Sr5Ta4O15 in P-3m1 by HSE06 → computed VBM–CBM gap 4.48 eV; vs experimental value: band gap 4.75 eV (powder)
C15H10N2OS in P-1 by HSE06 → computed VBM–CBM gap 3.07 eV
C4H3KN2O2S in P2/c by HSE06 → computed VBM–CBM gap 4.13 eV
V2GaN in R-3m by HSE06 → computed VBM–CBM gap 0.00 eV
C16H11ClO in P1 by HSE06+D3 → computed VBM–CBM gap 3.18 eV
SbAs in R3m by HSE06 → computed VBM–CBM gap 0.00 eV; vs experimental value: band gap 0 eV (metallic, no gap)
Zr4BN3 in Pm-3m by OFR2 → computed VBM–CBM gap 0.00 eV
Ba3Ir4Sn4 in I-43m by r2SCAN → computed VBM–CBM gap 0.00 eV
Li5Pd4As in P4/m by r2SCAN → computed VBM–CBM gap 0.00 eV
Sn2TeSe6 in C2/m, ultrathin sheet, 1 layer by HSE06+D3 → computed VBM–CBM gap 1.08 eV
IrRu in I41/amd by OFR2 → computed VBM–CBM gap 0.00 eV
(10-10)-oriented NiCu5 surface in P-3m1, 4.3 Å film by LDA → computed VBM–CBM gap 0.00 eV